DFT results

| compound | symmetry | system | functional | result | lab value |
|---|---|---|---|---|---|
| Hf2Mo3Al4 | Fmmm | - | DFT (r2SCAN) | plasma energy ħω_p 4.00 eV; root mean square (RMS) electron velocity on the Fermi surface 4.40 ×10⁵ m/s; electrical resistivity times electron MFP 14.9 ×10⁻¹⁶ Ω m²; min. plasma freq. 3.56 eV; maximum plasma energy ħω_p 4.40 eV; ρ × λ (best axis) 12.4 ×10⁻¹⁶ Ω m² | - |
| YScPdGa | Amm2 | - | DFT (r2SCAN) | elastic stiffness C44 3.3 GPa; elastic stiffness C55 56.2 GPa; elastic stiffness C66 54.6 GPa | - |
| VCoP | P21/m | - | DFT (r2SCAN) | V 3d orbital occupancy per atom 4.1; occupied V 3d band centre relative to E_F -2.31 eV; Co 3d orbital occupancy per atom 7.9; occupied Co 3d band centre relative to E_F -2.46 eV; P 3p orbital occupancy per atom 3.8; occupied P 3p band centre relative to E_F -5.60 eV | - |
| spinel CuRh2S4 | - | - | r²SCAN+rVV10 | cohesive energy 4.59 eV atom⁻¹ | - |
| Zr5Si3N | P63/mcm | - | DFT (r2SCAN) | elastic stiffness C11 321 GPa; elastic stiffness C12 90.8 GPa; elastic stiffness C13 79.4 GPa; elastic stiffness C33 283 GPa; elastic stiffness C44 103 GPa | - |
| YNi2Sn | P63/mmc | 119Sn Mössbauer parameters | DFT (r2SCAN) | Sn isomer shift relative to CaSnO3 or SnO2 1.51 mm/s; QS(Sn) -1.37 mm/s; principal EFG component V_zz at the Sn site 16.5 ×10²¹ V/m²; EFG asymmetry parameter η at the Sn site 0.00 | - |
| Fe2(HPO3)3 | P63/m | - | r²SCAN+U | volume per atom 12.2 A^3/atom | volume 12.10 Å³/atom (diffraction) |
| RuZnSb6 | C2/m | - | r²SCAN+rVV10 | plasma energy ħω_p 2.37 eV; root mean square (RMS) electron velocity on the Fermi surface 3.43 ×10⁵ m/s; electrical resistivity times electron MFP 33.4 ×10⁻¹⁶ Ω m²; min. plasma freq. 1.91 eV; maximum plasma energy ħω_p 2.96 eV; ρ × λ (best axis) 23.4 ×10⁻¹⁶ Ω m² | - |
| Mg2InUS6 | R3 | - | r²SCAN shifted to the HSE06 gap | computed E_onset − E_g 0.81 eV; optical absorption edge at 10 μm⁻¹ (direct transitions only) 3.38 eV; coefficient of direct absorption for 589 nm light 0.00 per μm; photovoltaic efficiency limit of a 0.5 μm film from direct optical transitions 5.4 % | - |
| Cd2Ge2AsP3 | Pc | - | G₀W₀@r²SCAN (with r²SCAN's spin-orbit coupling added) | computed smallest direct gap from G0W0 with spin-orbit coupling 1.49 eV; computed energy of the minimum direct gap above E_g in G₀W₀ with SO coupling 0.00 eV | - |
| Co2NiPd6 | Fmmm | - | DFT (r2SCAN) | incompressibility 174 GPa | - |
| Pt3Ge2 | Cmcm | - | DFT (r2SCAN) | ratio of absorption cross-section to particle volume for a small sphere suspended in water at wavelengths of 400 to 700 nm 15 μm²/μm³; ratio of absorption cross-section to particle volume for a small sphere suspended in water at wavelengths of 700 to 1350 nm 5.3 μm²/μm³ | - |
| NdPd2Ge2 | I4/mmm | - | DFT (r2SCAN) | elastic shear modulus 45.2 GPa; Young modulus 120 GPa; Poisson ratio 0.33; calculated density 8.84 g/cm^3; bulk modulus (K) 119 GPa; universal anisotropy 0.37 | - |
| InPbI3 | Cmcm | - | HSE06@PBE | computed E_gap 2.45 eV | - |
| LaIrNi | Imma | - | DFT-PBEsol | softest optical mode frequency at q = 0 (negative if unstable) 78.57 cm-1; λ_ep 0.363; electron MFP at 300 K 4.173 nm | - |
| Au2GaBO4 | I-4 | - | hybrid DFT (HSE06) | computed smallest direct gap 0.73 eV; computed SOC-corrected band gap 0.19 eV | - |
| CsRhTe2 | R-3m | - | DFT (r2SCAN) | hole conductivity effective mass (directional harmonic mean) 0.741 m_0 | - |
| Fr3RhCl6 | C2/m | - | hybrid DFT (HSE06) | computed smallest direct gap 3.58 eV; computed SOC-corrected band gap 3.51 eV; computed smallest direct gap including spin–orbit coupling (SOC) 3.51 eV | - |
| BiSbSTeSe | Cm | +2% biaxial strain in the (100) plane | rVV10 | energy relative to the unstrained structure 5.078 meV atom⁻¹; average in-plane stress (σ_xx + σ_yy)/2 (tensile > 0) 1.293 GPa | - |
| KHg(CN)2I | Cmcm | - | r²SCAN+rVV10 | volume per atom 23.9 A^3/atom | - |
| YCo2Ge2 | I4/mmm | no spin | DFT (r2SCAN) | volume per atom 15.5 A^3/atom | - |
| Be2AsN3 | Imm2 | (010) facet | DFT (r2SCAN) | specific surface energy 1.78 J/m^2 | - |
| TiNiSi-type MnCoSi | - | - | DFT-PBEsol | intrinsic resistivity at 300 K 56.0 uOhm cm | - |
| KBe2PuCl8 | R-3 | - | r²SCAN+rVV10 | energy offset ΔE to the next same-spin valence band 0.20 eV; energy spacing ΔE between the α- and β-spin valence-band tops 1.17 eV | - |